Task: estimate the r2SCAN+DMFT at 600 K with U = 6 eV result for Sn4Mn4La3 (Immm) (u: 6.0, double counting: following, bands: r2scan, kelvin: 600).
Answer: magnetic-ion character at the poorer band edge in DMFT, set to 0 if gapless or if a wide band determines the gap 0.00 %

Q: What does r2SCAN with HSE06 band edges give for a S self-interstitial in In2MgS4 (Fd-3m) (in the growth limit that most favours this defect) (remark: further charges may be stable)?
A: The formation energy with the Fermi level at midgap is 1.50 eV.

Q: What does r2SCAN meta-GGA give for MnK3H5 (I4/mcm)?
A: The magnetization M is 0.00 μB/atom.

Task: estimate the r2SCAN meta-GGA result for SnCaBa (Pnma).
Answer: wavenumber shift per unit pressure of the highest-lying mode 7.7 cm-1/GPa, γi of the highest-frequency mode 1.33, lowest mode Grüneisen parameter γi, excluding modes below 50 cm-1 0.8 and volumetric elastic modulus 30 GPa

Task: estimate the r2SCAN+rVV10 result for AlAg2Br5 (C2/c).
Answer: volume per atom 30.0 A^3/atom

Task: estimate the r2SCAN meta-GGA result for the MgRb2HF3(1 0 0) surface (Immm) (4.0 Å thin film).
Answer: surface energy per unit area 0.35 J/m²

In experiments on MoO(PO4) (P4/n), the density is 4.06 g/cm³ (single crystal, directly measured density).
Task: estimate the r2SCAN+U result for MoO(PO4) (Cc).
Answer: calculated density 3.96 g/cm³ and energy above the lowest-energy combination of other phases 6 meV per atom

When MgTiO3 (R-3) is measured, the static permittivity is 16 (ceramic, at 1 MHz).
Q: What does r2SCAN meta-GGA give for LiNbO3-type MgTiO3 (R3c)?
A: The static dielectric constant ε0 is 21.9.

Task: estimate the r2SCAN meta-GGA result for AuSc6Se3S2 (C2/m).
Answer: color coordinate L* 75, a* (CIELAB colour) 1, b* (CIELAB color) 13 and C* 13

Q: What does r2SCAN+rVV10 give for PrBr3 (P6_3/m)?
A: The me* (DOS) is 1.2 m_e, the effective conduction band density of states (300 K) is 3.3e+19 per cm³, the CB1–CB2 separation is 0.17 eV, the mh* is 2.4 m_e, the hole DOS effective mass is 5.9 m_e and the valence-band effective DOS at room temperature is 3.6e+20 per cm³.

Task: estimate the r2SCAN meta-GGA result for Ni2MoTa3B4 (Pmm2).
Answer: incompressibility 296 GPa

Q: What does r2SCAN+U give for MgZnCoF6 (P-31c) (at 300 K)?
A: The intragranular κ_lat along the a axis (grain size 100 nm) is 5.1 W m-1 K-1, the b-axis κph within one 100 nm crystallite is 5.1 W m-1 K-1 and the phonon thermal conductivity in the c direction inside one 100 nm grain is 4.9 W m-1 K-1.

Measurements on GaP (F-43m) find a hole mobility of 135 cm²/(V s) (295 K, Hall mobility).
Q: What does AMSET (r2SCAN's bands fitted to HSE06's, with spin-orbit coupling) give for GaP (Pnnm) (temperature: 300, bands: hse06, carriers: holes, doping: 19)?
A: The hole mobility at room temperature (AMSET) is 257 cm² V⁻¹ s⁻¹, the AMSET hole mobility along the second-best axis at room temperature is 188 cm² V⁻¹ s⁻¹, the fraction of hole scattering due to polar phonons in the pure crystal at room temperature is 93 %, the Fröhlich scattering rate for holes in the pristine material at room temperature is 10.9 per ps, the AMSET-calculated mobility at room temperature for a hole concentration of 10¹⁹ cm⁻³ is 91 cm² V⁻¹ s⁻¹ and the p-type conductivity at p = 10¹⁹ cm⁻³ and 300 K (AMSET) is 145 S/cm.

When TiCl3 (C2/m) is measured, the volume is 23.39 Å³/atom (diffraction).
Q: What does r2SCAN+U+rVV10 give for TiCl3 (C2/m)?
A: The volume per atom is 24.2 A^3/atom.

Task: estimate the r2SCAN+rVV10 result for Sr2HfS4 (P21/m) (remark: has imaginary modes).
Answer: frequency of the most unstable phonon mode -61 cm^-1, phonon cutoff frequency 429 cm^-1 and highest zone-centre LO frequency 429 cm^-1

Q: What does r2SCAN+rVV10 give for C10H16Cl4N6Pd (P-1)?
A: The 4d orbital population per Pd atom (occupied states) is 8.8, the VBM-referenced center of mass of the occupied Pd 4d partial DOS is -1.97 eV, the 2p orbital population per C atom (occupied states) is 2.5, the VBM-referenced center of mass of the occupied C 2p partial DOS is -5.39 eV, the 2p orbital population per N atom (occupied states) is 3.6 and the VBM-referenced center of mass of the occupied N 2p partial DOS is -6.01 eV.